First-principles data

Crystal, Symmetry, Functional, Remark, Result, observed
orthorhombic SiS₂, Ibam, r²SCAN+D4, -, formation enthalpy -0.81 eV/atom, "formation enthalpy -250 kJ/mol (298 K, thermochemical tables)"
CaLa2CrO6, P-1, r²SCAN+U, -, magnetization M 0.00 μ_B/atom, -
Ba₄Ag₂Zn, I4/mmm, r2SCAN meta-GGA, "metallic, and in good metals electrons carry most of the heat", B/G 1.96; longitudinal elastic wave velocity (v_l) 2.57 km s⁻¹; speed of sound (transverse waves) 1.42 km s⁻¹; average acoustic velocity 1.58 km s⁻¹; characteristic Debye temperature Θ 139 K; minimal lattice thermal conductivity (k_min) 0.26 W m-1 K-1, -
LaAlO₃ (112̄0) covered by Pb (001), -, r²SCAN+rVV10 with HSE06 band edges, -, electron Schottky barrier 1.56 eV, -
Nb₄Cr₃Ru, Pmmm, r2SCAN meta-GGA, -, formation enthalpy 0.00 eV/atom, -
a-Co₆₆B₁₀P₂₄ (at.%), -, r2SCAN meta-GGA, a learned potential made the glass, harmonic specific heat at 500 K 0.496 J/g·K; harmonic specific heat at 600 K 0.505 J/g·K, -
ordered Al₀.₅In₀.₅SiS₃, Cm, PET-MAD-S 1.6+D3(BJ) (machine-learned potential), -, B_0 36 GPa, -
Bi₂Sb₂Te₃, R3̄m, r²SCAN+rVV10, -, number of electrons in occupied 6s states per Bi atom 1.9; occupied Bi 6s band centre relative to E_F -10.75 eV; number of electrons in occupied 6p states per Bi atom 3.1; occupied Bi 6p band centre relative to E_F -2.52 eV; number of electrons in occupied 5s states per Sb atom 1.9; occupied Sb 5s band centre relative to E_F -9.42 eV, -